DFT results

r2SCAN predicts that orthorhombic lanthanum tantalate ((100) biaxial strain, ε$_{∥}$ = +3%, ε$_{⊥}$ = 0) (remark: without LO-TO splitting) has a top optical phonon of 810 cm-1. In the lab, unstrained LaTaO4 (P21/c) shows a highest zone-centre phonon of 832 cm⁻¹ (polycrystal, 97.5% dense, infrared reflectivity fit).
r2SCAN gives AlTaB$_{4}$ (P6/mmm) a states at the Fermi level per eV per atom of its element (Ta 5d) of 0.37, a states at the Fermi level per eV per atom of its element (Al 3p) of 0.021 and a states at the Fermi level per eV per atom of its element (B 2p) of 0.048.
r2SCAN predicts that Au$_{3}$Y$_{2}$Si$_{2}$ (C2/m) has a states at the Fermi level per eV per atom of its element (Y 4d) of 0.44, a states at the Fermi level per eV per atom of its element (Au 5d) of 0.080 and a states at the Fermi level per eV per atom of its element (Si 3p) of 0.22.
PBEsol0 predicts that SiO$_{2}$ (silicon dioxide) (P6$_{3}$22) has a calculated smallest direct gap of 8.168 eV. When SiO2 (P42/mnm) is measured, the optical gap is 8.75 eV (single crystal, 290 K, optical absorption threshold).
r2SCAN+rVV10 with HSE06 band edges predicts that cubic ZnGa$_{2}$O$_{4}$(100) with a cubic MgAl$_{2}$O$_{4}$(100) overlayer, coincidence cell 2 has a valence offset (film less substrate) of -0.197 eV and a conduction offset (film less substrate) of 2.65 eV.
r2SCAN+U predicts that Rb2GaCrF6 (Fm-3m) has a net moment of 0.00 μB/atom.
r2SCAN gives Y2Zn6Sn3 (P-62m) an energy of formation of -0.30 eV/atom.
r2SCAN gives LaPaC2 (R-3m) an energy of formation of -0.35 eV/atom.